Simulation summary

Q: What does r2SCAN+rVV10 give for K2C2O4 (space group Pbam, No. 55)?
A: The volume per atom is 13.8 A^3/atom.
In experiments on it, the volume is 14.35 Å³/atom (diffraction).

Q: What does DFT (r2SCAN) give for barium bismuth antimonide (Ba2BiSb2) (space group Immm, No. 71)?
A: The ρ_calc is 6.47 g/cc, the energy relative to competing phases is 6 meV/atom, the E_coh per atom is 3.30 eV atom⁻¹ and the density of states at the Fermi level is 0.43 per eV per atom.

Q: What does PET-OMat-S (machine-learned potential) give for antifluorite Be2C (-3% isotropic strain within the (001) plane)?
A: The average κL at 300 K is 140.0 W m-1 K-1, the lattice thermal conductivity κ⊥ (normal to c) at 300 K is 137.0 W m-1 K-1, the lattice thermal conductivity parallel to c (300 K) is 146.1 W m-1 K-1 and the directionally averaged lattice thermal conductivity at 300 K without isotope scattering is 142.3 W m-1 K-1.
Experimentally, unstrained Be2C (Fm-3m) has a thermal conductivity of 0.209 W/(cm K) (298 to 898 K). Experimentally, unstrained Be2C (cubic, Fm-3m) has a thermal conductivity of 21 W/(m K) (293 K).

Q: What does DFT (PBEsol) give for L12 AuPd3?
A: The calculated band-gap energy is 0.00 eV.

Q: What does hybrid DFT (HSE06) give for Rb2AgP (space group Cmcm)?
A: The calculated direct band gap is 1.79 eV.

Task: estimate the DFT (PBE) result for titanium nitride (Ti8N) (space group P-3m1, No. 164).
Answer: E_f -0.41 eV atom⁻¹

Q: What does hybrid DFT (HSE06) give for BaCuScTe3 (space group Cmcm)?
A: The volume per atom is 29.5 A^3/atom.

Q: What does DFT (r2SCAN) give for Os3Ir2Cu3 intermetallic (space group P-6m2, No. 187)?
A: The energy relative to competing phases is 44 meV/atom and the density of states at the Fermi level is 0.68 per eV per atom.

Q: What does DFT (PBEsol) give for AlB2N2P (space group P3m1, No. 156)?
A: The isotropic shear modulus μ (Hill approximation) is 105.0 GPa, the VRH-averaged elastic modulus E is 268.2 GPa, the c11 is 330.1 GPa, the c12 is 142.1 GPa, the c13 is 89.49 GPa and the c33 is 525.0 GPa.

Q: What does hybrid DFT (HSE06) give for a neutral vacancy on the Se sublattice in ordered PbS0.75Se0.25 (space group R-3m, No. 166) (32 atoms/cell)?
A: The calculated energy gap between occupied and unoccupied states is 0.176 eV and the maximum atom-resolved spin moment is 0.001 Bohr magnetons.

Task: estimate the r2SCAN+rVV10 result for ZrOTe (space group P4/nmm).
Answer: ρ_calc 6.53 g/cc, energy relative to competing phases 21 meV/atom and E_coh per atom 6.19 eV atom⁻¹

Q: What does PBE+D3 give for the (100) PbFCl-type BaHCl surface (film thickness 11.1 Å) (remark: doubtful: it includes the strain energy of another functional's geometry)?
A: The γ_surf is 0.59 J m⁻².

Task: estimate the r2SCAN+rVV10 result for silver iron chloride (Ag3FeCl6) (space group R-3, No. 148).
Answer: magnetic moment per atom 0.00 μB/atom

Q: What does DFT (r2SCAN) give for HfWCN (space group P3m1, No. 156)?
A: The in-plane ρλ product is 10.78 10⁻¹⁶ Ω m² and the (ρλ)_c is 128.1 10⁻¹⁶ Ω m².

Task: estimate the DFT (PBE) result for ordered Ta1.5Nb0.5O5 (space group Amm2, No. 38).
Answer: electron band mass 0.88 m_0

Q: What does r2SCAN+rVV10 give for strontium hafnium selenide (SrHf2Se4) (space group Cmcm, No. 63)?
A: The E_f is -1.63 eV atom⁻¹.

Q: What does DFT (PBE) give for PbAs2S4 (space group Pnma, No. 62) (at p = 6 GPa)?
A: The hole effective mass mh* harmonically averaged over directions is 0.571 m_0.

Task: estimate the DFT (r2SCAN) result for molybdenum ruthenium boride (MoRu2B2) (space group Cmmm, No. 65).
Answer: volume per atom 10.9 A^3/atom

Q: What does DFT (PBEsol) give for scandium copper sulfide (ScCuS2) (space group P3m1, No. 156)?
A: The wavenumber of the lowest-lying optical phonon at the Brillouin zone centre (negative if imaginary) is 108.7 1/cm, the average κL at 300 K is 5.292 W m-1 K-1, the lattice thermal conductivity κ⊥ (normal to c) at 300 K is 5.834 W m-1 K-1, the lattice thermal conductivity parallel to c (300 K) is 4.209 W m-1 K-1 and the directionally averaged lattice thermal conductivity at 300 K without isotope scattering is 5.316 W m-1 K-1.

Task: estimate the DFT (PBE) result for TbB3O6 (space group P6_3, No. 173) (remark: 4f moments left out).
Answer: magnetic moment per atom 0.00 μB/atom

Task: estimate the r2SCAN+rVV10 result for cesium rhenium phosphide (CsRe2P2) (space group I4/mmm, No. 139).
Answer: volume per atom 22.2 A^3/atom

Task: estimate the PET-OMAD-S (machine-learned potential) result for L12 AgAu3 (space group Pm-3m).
Answer: E_f -0.04 eV atom⁻¹

Task: estimate the DFT (r2SCAN) result for Ca2BrF2 (space group P4/nmm, No. 129).
Answer: minimum ħω_p over polarizations 0.00 eV, solar absorptivity of a planar surface 71 %, Q_LSP (−ε′/ε″) at 1550 nm 4.59, reflectance at 1550 nm 64 % and reflectivity difference ΔR between polarisations at λ = 1550 nm 81 points

Task: estimate the PBEsol+DMFT at 600 K with U = 6.1 eV result for iron bromide (FeBr2) (space group C2/m, No. 12) (u: 6.1, double counting: following, kelvin: 600).
Answer: magnetic-ion contribution to the states at the poorer edge of the DMFT gap (0 if there is no gap or a wide band sets it) 93 %